[r2SCAN+U] InVF4 (C2/c): Weiss temperature = -22 K
[r2SCAN+U] Ba2CoO4 (Cmcm): Weiss temperature = -115 K; vs expt.: Ba2CoO4 (P21/c): Curie-Weiss temperature = -109 K (roughly, along a, from the magnetic susceptibility, on a single crystal)
[r²SCAN] Ge2LaV2 (I4/mmm) (remark: With all its spins parallel, the crystal lies 58 meV per spin above this order in r2SCAN, which is far less than in the model. So its spins don't follow the model, and none of these values can be relied on): Weiss temperature = -1460 K
[r2SCAN+U] CaMgVF6 (P-31c): Weiss temperature = -0.99 K
[r2SCAN+U+rVV10] I6NaTiTl2 (P1): Weiss temperature = 0.88 K
[r2SCAN+rVV10] C22H28CoN2O10 (P-1): Weiss temperature = -0.25 K
[r²SCAN] CrMnMo (Imma): Weiss temperature = -461 K
[r2SCAN+U] AlNiO6Y2 (P21/c): Weiss temperature = 5.5 K